Within PBEsol, TiTa2Al2 (P4/mbm) is found to have a volume of 16.5 Å³ per atom.

Within r2SCAN + spin-orbit coupling, LaZr2F11 (Ibam) is found to have a valence-band spin-splitting energy of 0.00 meV, a valence-band spin-splitting strength αv of 0.00 eV Å, a spin splitting of the conduction band of 0.00 meV and a k-linear conduction-band spin-splitting coefficient of 0.00 eV Å.

CaZn3O4 (R-3m) was studied in HLE16, where its mean electronic dielectric constant ε∞ equals 3.864 and its direction-averaged n(0) equals 1.966.

Sc2Rh5B2As (P4/mbm) was studied in r²SCAN, where its ρλ along the worst axis equals 66.8 ×10⁻¹⁶ Ω m².

Within PET-OMAD-S (machine-learned potential), ordered Al1.5Ga0.5PN (I4/mmm) is found to have a highest Γ-point phonon frequency of the simulation cell of 511.7 cm^-1.

A (01-11)-oriented surface of Ca2TeF2 (P-3m1) was studied in r²SCAN, where its E_surf equals 0.23 J/m2.

Within dielectric-dependent PBE0, the 4H-SiC/Al0.9Hf0.1O1.55 interface (remark: a learned potential made the glass) is found to have a calculated Eg of the dielectric of 7.107 eV.

Within r²SCAN, Sc3MgHf2 (P4/mmm) is found to have an optical absorption per unit volume of a small spherical particle in water between 400 and 700 nm of 21 μm²/μm³ and an optical absorption per unit volume of a small spherical particle in water between 700 and 1350 nm of 5.7 μm²/μm³.

La2NbPt3Ge4 (P-4m2) was studied in r²SCAN, where its volume equals 19.9 Å³ per atom.

Within r2SCAN+rVV10 shifted to the HSE06 gap, C11H16N2O2S (P-1) is found to have a refractive index n (λ → ∞) of 1.72, an electronic dielectric constant of 2.97, a real part of the complex refractive index at 589 nm of 1.76, a long-wavelength birefringence of 0.211, a birefringence (λ = 589 nm) of 0.242 and an Abbe number (νd) of 29.

Within HISS, InGa2BAs4 (R3m) (remark: doubtful) is found to have a calculated E_gap of 0.40 eV.

Within r²SCAN, NaNiMnTe3 (P21/m) is found to have an intraband plasma frequency of 2.33 eV, a vF,rms of 3.62 ×10⁵ m/s, a ρ·λ of 35.6 ×10⁻¹⁶ Ω m², a minimum plasma frequency of 1.10 eV, a largest principal value of ωp of 3.09 eV and a product of resistivity and electron mean free path along the most favourable axis of 21.2 ×10⁻¹⁶ Ω m².

Within r2SCAN+U and HSE06, CaFe2O(BO3)2 (R32) is found to have an effective e33 along the optimum direction of 0.31 C/m2, a maximum longitudinal piezoelectric strain coefficient of 4.5 pC/N, a maximum shear piezoelectric coefficient d of 13.5 pC/N, an unsigned hydrostatic piezo coefficient dh of 0.0 pC/N, a longitudinal piezoelectric g constant maximised over direction of 76.2 mV m/N and a maximum piezoelectric coupling k² for the thickness mode of 1.1 %.

LaCdPO (R-3m) was studied in r²SCAN, where its m* of holes parallel to the (001) plane equals 0.44 m0 and its c-axis hole effective mass equals 3.0 m0.

Within HSE06 on a learned potential's paths, Cu hopping between interstitial positions in anti-ReO3 Cu3N (ion charge: 1, path: the easiest) is found to have a barrier height for migration of 1.24 eV.

Within HSE06, LiHgPuO5 (C2/c) is found to have a calculated E_gap of 2.54 eV.

Within r2SCAN+rVV10, Rb2BaNpS4 (P2/m) is found to have a hole effective mass along the a axis of 1.2 m0, a hole mass along the b-axis of 1.9 m0 and an effective hole mass along the ab-plane normal of 7.4 m0.

Within r²SCAN, SrLaAlO4 (I4mm) (for T = 600 K) is found to have a 100 × F_cubic/F_harmonic at classical thermal displacements of 15, a Γ_4ph as a percentage of Γ_total for heat-carrying phonons of 12 and a wave-like tunneling share of κL in percent of 12.

Ba2PtF6 (Cmce) was studied in r²SCAN, where its barium 5p occupation number per atom equals 5.9, its barycentre of the filled part of the Ba 5p band referenced to the valence band edge Ev equals -11.04 eV, its platinum 5d occupation number per atom equals 8.3, its barycentre of the filled part of the Pt 5d band referenced to the valence band edge Ev equals -1.05 eV, its fluorine 2p occupation number per atom equals 5.7 and its barycentre of the filled part of the F 2p band referenced to the valence band edge Ev equals -4.10 eV.

CrGaBr2F (P4/mmm) (spin-unpolarized) was studied in r²SCAN, where its mean density of states in a window of roughly ±0.4 eV centred on EF equals 0.986 states/eV per atom.

Within r²SCAN, Ni2PtZn (I-4m2) is found to have a ħω_p (intraband, unscreened) of 5.51 eV, a lowest principal unscreened plasma frequency of 5.26 eV, a −Re(ε)/Im(ε) at a wavelength of 633 nm of 0.41, a solar energy absorption of an opaque layer of 34 %, a VLT (10 nm film) of 19 % and a spectral width of the indefinite-permittivity range of 0.00 eV.

MoTeO6 (R-3) was studied in HSE06, where its volume equals 12.3 Å³ per atom.

Within PET-OMat-S (machine-learned potential), a (100)-oriented surface of Mo4Cr3 (I4/mmm) (6.0 Å thin film) is found to have an E_surf of 2.96 J/m2.

Within HSE06, Y2W3O12 (C2/c) is found to have a calculated smallest direct band-gap energy Eg,dir of 5.33 eV and a calculated SOC-corrected band gap of 5.23 eV.

Within r²SCAN, Y4Pd2In5 (P2/m) is found to have an interband contribution to ε2 at 3 eV of 12 and an interband contribution to ε2 at 5 eV of 6.7.

Li7Mg (Fm-3m) was studied in r²SCAN, where its λ at the reflectance dip equals 400 nm and its R at the reflectance dip equals 58 %.

Within r2SCAN+rVV10, SrAgBiSe3 (P21/m) is found to have a dE_g/dP of 50.0 meV/GPa, a calculated change in band gap per unit volumetric strain of -2.21 eV, a calculated volume deformation potential of the minimum direct band gap of -2.83 eV and a bulk modulus under hydrostatic loading of 44.2 GPa.

Experiment gives GeTe (Fm-3m) a volume of 27.27 Å³/atom (diffraction). γ-GeTe (Pnma) was studied in r2SCAN+rVV10, where its volume equals 26.7 Å³ per atom.

Ba2Ta5Nb9WO32 (P1) was studied in r²SCAN (remark: the magnetic order is undecided), where its total magnetic moment per atom equals 0.04 μB per atom.

Within r2SCAN + spin-orbit coupling, Sr4BiNTe (I4mm) (remark: The undoped crystal's own electrons and holes change the coefficient by 10 μV/K or more up to 10¹⁸ per cm³ at 900 K, and the second set's often at heavier doping and lower temperature too. Those values hang on the gap, and on giving electrons and holes the same relaxation time. r2SCAN usually makes a gap too narrow. HSE06 gives these bands a gap of 0.94 eV) is found to have an intrinsic Seebeck coefficient at 600 K of -181 μV/K and an intrinsic Seebeck coefficient at 900 K of -144 μV/K.

kotulskite (PdTe) (P63/mmc) was studied in r²SCAN, where its ħω_p (intraband, unscreened) equals 5.72 eV, its lowest principal unscreened plasma frequency equals 5.14 eV, its −Re(ε)/Im(ε) at a wavelength of 633 nm equals 1.2, its solar energy absorption of an opaque layer equals 25 %, its VLT (10 nm film) equals 37 % and its average interband ε₂ between 800 and 2500 nm equals 42.

Within r2SCAN+rVV10, R-3m Bi4Se3(0001) on P31c Si3N4(10-10) (remark: this method failed a lab check: work of separation) is found to have a work of separation W_sep of 1.08 J/m2.